We ran DFT-r2SCAN on Sr2CoRhIn4 (Amm2, #38) and found that its convex hull distance ΔE_hull is 130 meV/atom, its cohesive energy per atom is 3.32 eV/atom, its DOS at EF is 0.50 per eV per atom, its bare linear specific-heat coefficient γb is 9.36 mJ/(mol K²) and its ρ_calc is 6.78 g/cm^3.

When ZrNi3Zn9 (C2/m, #12) is calculated with DFT-r2SCAN, the convex hull distance ΔE_hull is 5 meV/atom, the cohesive energy per atom is 2.79 eV/atom, the DOS at EF is 0.37 per eV per atom, the bare linear specific-heat coefficient γb is 11.3 mJ/(mol K²) and the ρ_calc is 8.06 g/cm^3.

We ran r2SCAN+rVV10 on RbPu3I8 (R-3m, #166) and found that its convex hull distance ΔE_hull is 43 meV/atom, its cohesive energy per atom is 3.41 eV/atom, its DOS at EF is 1.15 per eV per atom, its bare linear specific-heat coefficient γb is 32.5 mJ/(mol K²), its ρ_calc is 5.60 g/cm^3 and its spin-orbit-corrected formation energy per atom is -1.368 eV/atom.

When NbNi15Cu4 (P4/mmm, #123) is calculated with DFT-r2SCAN, the convex hull distance ΔE_hull is 47 meV/atom, the cohesive energy per atom is 4.60 eV/atom, the DOS at EF is 0.74 per eV per atom, the bare linear specific-heat coefficient γb is 35.0 mJ/(mol K²) and the ρ_calc is 9.29 g/cm^3.

When NiSiAsO (P4/nmm, #129) is calculated with DFT-r2SCAN, the convex hull distance ΔE_hull is 782 meV/atom, the cohesive energy per atom is 4.33 eV/atom, the DOS at EF is 0.49 per eV per atom, the bare linear specific-heat coefficient γb is 4.68 mJ/(mol K²) and the ρ_calc is 5.39 g/cm^3.

We ran DFT-r2SCAN on TaCoCuAl (F-43m, #216) and found that its convex hull distance ΔE_hull is 120 meV/atom, its cohesive energy per atom is 5.30 eV/atom, its DOS at EF is 0.05 per eV per atom, its bare linear specific-heat coefficient γb is 0.52 mJ/(mol K²), its ρ_calc is 10.32 g/cm^3 and its spin-orbit-corrected formation energy per atom is -0.253 eV/atom.

When Zr3VIn2C2 (P3m1, #156) is calculated with DFT-r2SCAN, the convex hull distance ΔE_hull is 56 meV/atom, the cohesive energy per atom is 5.90 eV/atom, the DOS at EF is 0.36 per eV per atom, the bare linear specific-heat coefficient γb is 6.72 mJ/(mol K²) and the ρ_calc is 6.96 g/cm^3.

When CuAuZn6 (P-1) is calculated with DFT-r2SCAN, the convex hull distance ΔE_hull is 56 meV/atom, the cohesive energy per atom is 2.10 eV/atom, the DOS at EF is 0.23 per eV per atom, the bare linear specific-heat coefficient γb is 4.24 mJ/(mol K²), the ρ_calc is 9.40 g/cm^3 and the spin-orbit-corrected formation energy per atom is -0.083 eV/atom.

Measurements on Ni3In (P63/mmc) find a Sommerfeld coefficient of 51.6 mJ/(mol K²) (with the phonons' share taken from Ni₃Sn, at a low temperature, from the heat capacity, on a sintered polycrystal). When Ni3In (Pm-3m, #221) is calculated with DFT-r2SCAN, the convex hull distance ΔE_hull is 71 meV/atom, the cohesive energy per atom is 4.13 eV/atom, the DOS at EF is 0.67 per eV per atom, the bare linear specific-heat coefficient γb is 6.32 mJ/(mol K²) and the ρ_calc is 9.55 g/cm^3.

We ran DFT-r2SCAN on Pt2Ag8Au (C2/m) and found that its convex hull distance ΔE_hull is 24 meV/atom, its cohesive energy per atom is 3.46 eV/atom, its DOS at EF is 0.30 per eV per atom, its bare linear specific-heat coefficient γb is 7.8 mJ/(mol K²), its ρ_calc is 13 g/cm^3 and its spin-orbit-corrected formation energy per atom is -0.019 eV/atom.

When La4SiAsSe2 (P2/m, #10) is calculated with r2SCAN+rVV10, the convex hull distance ΔE_hull is 8 meV/atom, the cohesive energy per atom is 5.62 eV/atom, the DOS at EF is 0.27 per eV per atom, the bare linear specific-heat coefficient γb is 5.12 mJ/(mol K²) and the ρ_calc is 5.80 g/cm^3.

We ran DFT-r2SCAN on Yb2Pt2Pb (P4/mbm, #127) and found that its convex hull distance ΔE_hull is 13 meV/atom, its cohesive energy per atom is 4.63 eV/atom, its DOS at EF is 1.08 per eV per atom, its bare linear specific-heat coefficient γb is 12.70 mJ/(mol K²), its ρ_calc is 14.14 g/cm^3 and its spin-orbit-corrected formation energy per atom is -0.980 eV/atom.

We ran DFT-r2SCAN on Ca2Mg3Zn (P63/mmc, #194) and found that its convex hull distance ΔE_hull is 19 meV/atom, its cohesive energy per atom is 1.95 eV/atom, its DOS at EF is 0.56 per eV per atom, its bare linear specific-heat coefficient γb is 7.92 mJ/(mol K²) and its ρ_calc is 2.35 g/cm^3.

We ran DFT-r2SCAN on PdAuAl (P-62m) and found that its convex hull distance ΔE_hull is 0.0 meV/atom, its cohesive energy per atom is 4.33 eV/atom, its DOS at EF is 0.18 per eV per atom, its bare linear specific-heat coefficient γb is 1.26 mJ/(mol K²), its ρ_calc is 11.87 g/cm^3 and its spin-orbit-corrected formation energy per atom is -0.630 eV/atom.

When V3Rh3Pd2 (Immm, #71) is calculated with DFT-r2SCAN, the convex hull distance ΔE_hull is 51 meV/atom, the cohesive energy per atom is 5.16 eV/atom, the DOS at EF is 0.81 per eV per atom, the bare linear specific-heat coefficient γb is 15.20 mJ/(mol K²) and the ρ_calc is 10.13 g/cm^3.

We ran DFT-r2SCAN on La3RuSi2 (Pnma, #62) and found that its convex hull distance ΔE_hull is 44 meV/atom, its cohesive energy per atom is 5.26 eV/atom, its DOS at EF is 0.66 per eV per atom, its bare linear specific-heat coefficient γb is 9.42 mJ/(mol K²) and its ρ_calc is 6.11 g/cm^3.

We ran DFT-r2SCAN on BaYPd2Ga2 (P-3m1) and found that its convex hull distance ΔE_hull is 35 meV/atom, its cohesive energy per atom is 4.13 eV/atom, its DOS at EF is 0.71 per eV per atom, its bare linear specific-heat coefficient γb is 10.02 mJ/(mol K²) and its ρ_calc is 6.81 g/cm^3.

When YMg4Cu (Cmmm, #65) is calculated with DFT-r2SCAN, the convex hull distance ΔE_hull is 0.0 meV/atom, the cohesive energy per atom is 2.60 eV/atom, the DOS at EF is 0.49 per eV per atom, the bare linear specific-heat coefficient γb is 6.84 mJ/(mol K²) and the ρ_calc is 3.14 g/cm^3.

When MgZrSb2 (Imm2, #44) is calculated with r2SCAN+rVV10, the convex hull distance ΔE_hull is 62 meV/atom, the cohesive energy per atom is 3.94 eV/atom, the DOS at EF is 0.22 per eV per atom, the bare linear specific-heat coefficient γb is 2.08 mJ/(mol K²), the ρ_calc is 5.80 g/cm^3 and the spin-orbit-corrected formation energy per atom is -0.592 eV/atom.

When Ca5Rh2Au (I4/mcm, #140) is calculated with DFT-r2SCAN, the convex hull distance ΔE_hull is 0.0 meV/atom, the cohesive energy per atom is 3.58 eV/atom, the DOS at EF is 0.51 per eV per atom, the bare linear specific-heat coefficient γb is 9.68 mJ/(mol K²), the ρ_calc is 4.87 g/cm^3 and the spin-orbit-corrected formation energy per atom is -0.488 eV/atom.

We ran DFT-r2SCAN on CoNi2 (P21/m, #11) and found that its convex hull distance ΔE_hull is 26 meV/atom, its cohesive energy per atom is 4.67 eV/atom, its DOS at EF is 1.07 per eV per atom, its bare linear specific-heat coefficient γb is 7.56 mJ/(mol K²) and its ρ_calc is 9.24 g/cm^3.

We ran DFT-r2SCAN on NbNi6Al (P4/mmm, #123) and found that its convex hull distance ΔE_hull is 0.0 meV/atom, its cohesive energy per atom is 5.12 eV/atom, its DOS at EF is 0.15 per eV per atom, its bare linear specific-heat coefficient γb is 2.88 mJ/(mol K²) and its ρ_calc is 8.54 g/cm^3.

We ran DFT-r2SCAN on Zr2InSb2 (P4/mbm, #127) and found that its convex hull distance ΔE_hull is 105 meV/atom, its cohesive energy per atom is 4.33 eV/atom, its DOS at EF is 0.51 per eV per atom, its bare linear specific-heat coefficient γb is 6.00 mJ/(mol K²), its ρ_calc is 7.49 g/cm^3 and its spin-orbit-corrected formation energy per atom is -0.560 eV/atom.

We ran DFT-r2SCAN on Hf3Nb3Al2 (Pmmm, #47) and found that its convex hull distance ΔE_hull is 52 meV/atom, its cohesive energy per atom is 5.91 eV/atom, its DOS at EF is 0.98 per eV per atom, its bare linear specific-heat coefficient γb is 18.48 mJ/(mol K²), its ρ_calc is 9.59 g/cm^3 and its spin-orbit-corrected formation energy per atom is -0.222 eV/atom.